DFT results

CrO2 (No. 160) by LDA → volume 9 Å³/atom; vs expt.: CrO2 (P42/mnm): volume 9.50 Å³/atom (diffraction)
W in the Cu matrix (T = 650 K) by r²SCAN → free energy of segregation to grain boundaries -0.344 eV, segregation energy at the deepest site -0.516 eV, volume added per dissolved atom 5.81 Å³
Ca6Ag2S (No. 14) by r²SCAN → states at the Fermi level per eV per atom of its element (Ca 3d) 0.60, states at the Fermi level per eV per atom of its element (Ag 4d) 0.024, states at the Fermi level per eV per atom of its element (S 3p) 0.065
Pt2Bi5 (No. 15) by r²SCAN+rVV10 → formation energy -0.2 eV/atom
WMo3Te2Se2S4 (No. 156) by r²SCAN+rVV10 → shear modulus 35.6 GPa, Young's modulus 87.3 GPa, Poisson ratio 0.23, density 6.87 g/cm³, hydrostatic bulk modulus 40.3 GPa
LiBe2GaSe4 (No. 82) by r²SCAN+rVV10 → shear modulus 36 GPa, Young's modulus 90 GPa
CoCuAl2 (I4/mmm) by TASK → reflectance at 589 nm 41.54 %, refractive index at 589 nm 2.535, extinction coefficient at 589 nm 2.202, refractive index at 193 nm 1.653, extinction coefficient at 193 nm 2.311
NaLi3SiO4 (No. 88), N_O, 16f site at (0.05, 0.42, 0.7) by r²SCAN with HSE06 band edges → emission width at 300 K (electron capture at charge 0) 0.80 eV
LiLaTiO4 (P4/nmm) by r²SCAN → vibrational free energy (50 K) 65 meV/atom, vibrational free energy (100 K) 64 meV/atom, vibrational free energy (200 K) 55 meV/atom, vibrational free energy (298 K) 39 meV/atom, vibrational free energy (600 K) -46 meV/atom, vibrational free energy (1000 K) -216 meV/atom
BaSr2Zn4 (Immm) by r²SCAN → states at the Fermi level 0.83 per eV per atom
chalcopyrite BeGeN2, Ge_i by r²SCAN with HSE06 band edges → transition level above valence band (+3/+2) 3.10 eV, transition level below conduction band (+3/+2) 1.36 eV, transition level above valence band (+2/0) 3.28 eV, transition level below conduction band (+2/0) 1.18 eV
SnS2O6F2(001) slab (No. 14), outermost layer O, subsurface F, from the bulk band edges by r²SCAN+rVV10 → surface ionization energy 8.1 eV
MnGeO4 (No. 65) by r²SCAN+U → mean phonon frequency (Mn) 353 cm-1, mean phonon frequency (Ge) 275 cm-1, mean phonon frequency (O) 516 cm-1
SrPtGaAl2 (No. 107) by r²SCAN → states at the Fermi level 0.36 per eV per atom
Mg2Ni5GeB2 (No. 127) by r²SCAN → reflectance (450 nm) 49 %, reflectance (550 nm) 52 %, reflectance (633 nm) 54 %, reflectance (650 nm) 54 %
Sc3InN2 (P63/mmc) by r²SCAN → rms displacement at 298 K (Sc, c) 0.061 Å, rms displacement at 298 K (Sc, perpendicular to c) 0.060 Å, rms displacement at 298 K (In, c) 0.070 Å, rms displacement at 298 K (In, perpendicular to c) 0.094 Å, rms displacement at 298 K (N, c) 0.069 Å, rms displacement at 298 K (N, perpendicular to c) 0.064 Å
KLiTe (No. 194) by PBEsol → volume 30 Å³/atom; vs expt.: KLiTe (P4/nmm): volume 30.12 Å³/atom (diffraction)
Sr2Ag2USe5 (No. 12) by r²SCAN+rVV10 → nearest neighbours (Ag–Se) 2.62 Å, nearest neighbours (U–Se) 2.80 Å, nearest neighbours (Sr–Se) 3.11 Å
tiemannite (HgSe) by Stillinger-Weber (force field) → volume 28 Å³/atom; vs expt.: volume 27.98 Å³/atom (diffraction)
CeO(SeO4) (C2/c) by r²SCAN → formation energy -1.9 eV/atom
wurtzite GaN (P63mc), F on N's site next to Sn on Ga's site by r²SCAN → metastable transition level above valence band (+3/+2) 0.73 eV, metastable transition level above valence band (+2/+1) 0.63 eV
ilmenite-type LiAsO3 by r²SCAN+rVV10 → Fröhlich coupling α of the electrons 1.90, binding of the electrons' large polaron 165.5 meV, mass of the electrons' large polaron 0.797 mₑ, Fröhlich coupling α of the holes 5.96, static permittivity behind the polarons 9.9, mean energy of the longitudinal polar phonons 85 meV
ordered La2Se2.5S0.5 (No. 71) by r²SCAN+rVV10 → energy above hull 116 meV/atom, cohesive energy 5.62 eV/atom, density 5.24 g/cm³
Hf2TeS6 (No. 12), Va_Te, at the allowed chemical potentials that minimize its formation energy by r²SCAN+rVV10 with HSE06 band edges → formation energy with Fermi level in mid gap 1.83 eV
amorphous aluminum titanium oxide (Ti/(Al+Ti) = 0.38) by r²SCAN+rVV10 (remark: a learned potential made the glass; this method failed its lab check; its conductivities tend to be low) → Allen-Feldman thermal conductivity (100 K) 0.549 W/(m K), Allen-Feldman thermal conductivity (150 K) 0.865 W/(m K), Allen-Feldman thermal conductivity (200 K) 1.11 W/(m K), Allen-Feldman thermal conductivity (250 K) 1.29 W/(m K), Allen-Feldman thermal conductivity (400 K) 1.58 W/(m K), Allen-Feldman thermal conductivity (500 K) 1.68 W/(m K)
orthorhombic BaNb2O6 (No. 20), conduction-band electrons by HSE06 with spin–orbit coupling → Seebeck coefficient at 900 K (doping 1e+18 per cm³) -769 μV/K, Seebeck coefficient at 900 K (doping 1e+19 per cm³) -571 μV/K, Seebeck coefficient at 900 K (doping 1e+20 per cm³) -372 μV/K, Seebeck coefficient at 900 K (doping 1e+21 per cm³) -172 μV/K
GdPdPtIn (No. 186) by r²SCAN → sizes of spin moments (with spin-orbit coupling, Gd) 7.07 μB, net spin moment (with spin-orbit coupling) 7.33 μB per formula unit
HfBr2 (No. 194), temperature: 600, bands: hse06, carriers: holes, doping: 19 by phonons at Γ and the response to a field (r²SCAN+rVV10) → static permittivity, as AMSET was given it 9.4, polar phonon's effective energy 25 meV
InZrSbO6 (No. 150) by r²SCAN+rVV10 → volume 12 Å³/atom
ZnIn2SnAs4 (No. 121), conduction-band electrons by HSE06 with spin–orbit coupling → Seebeck coefficient at 300 K (doping 1e+18 per cm³) -112 μV/K, Seebeck coefficient at 300 K (doping 1e+19 per cm³) -36 μV/K
MnIrB2 (No. 38) by r²SCAN → formation energy -0.3 eV/atom
PbMgS2 (No. 156), using the PbCdS2 cell parameters by r²SCAN → mean distance to the nearest neighbour 2.590 Å, mean distance from the Mg site to its 4 nearest neighbours 2.522 Å